First-principles data

Q: What does r²SCAN+rVV10 give for FeVTe4 (space group C2/m)?
A: The calculated bandgap is 0.00 eV.

Q: What does r²SCAN+rVV10 give for RbNa3Ag2Sb2 (space group Pm, No. 6)?
A: The calculated bandgap is 0.80 eV.

Task: estimate the DFT-HSE06 result for TaI2Cl2 (space group Immm, No. 71).
Answer: calculated bandgap 2.00 eV

Q: What does DFT-r2SCAN give for TaWN (space group P4/nmm)?
A: The calculated bandgap is 0.00 eV.

Task: estimate the DFT-HSE06 result for ZnO (space group P42/mnm).
Answer: calculated bandgap 2.53 eV
In experiments on ZnO (phase not stated), the band gap is 3.37 eV (direct, bulk, approximate).

Task: estimate the r²SCANh result for AgScSe2 (space group P2_12_12_1, No. 19).
Answer: calculated bandgap 1.70 eV

Task: estimate the HLE17 result for chalcopyrite cadmium germanium phosphide (space group I-42d, No. 122) (+2.4% biaxial strain parallel to (110), zero out-of-plane strain).
Answer: calculated bandgap 0.82 eV
In experiments on unstrained CdGeP2 (I-42d), the band gap is 1.8 eV.

Q: What does r²SCAN+rVV10 give for Ti2FeN (space group R-3m, No. 166)?
A: The calculated bandgap is 0.00 eV.

Q: What does DFT-HSE06 give for tantalum monosulfide (space group P6_3/mmc, No. 194)?
A: The calculated bandgap is 0.00 eV.

Q: What does DFT-r2SCAN give for the (110) surface of SrSnS2 (space group Pmn21) (11.7 Å film)?
A: The calculated bandgap is 1.00 eV.

Task: estimate the revTPSS result for BiCdO2Cl (space group P2_1/m, No. 11).
Answer: calculated bandgap 3.10 eV

Task: estimate the HSE12s result for TaVRu2 (space group P4/mmm, No. 123).
Answer: calculated bandgap 0.00 eV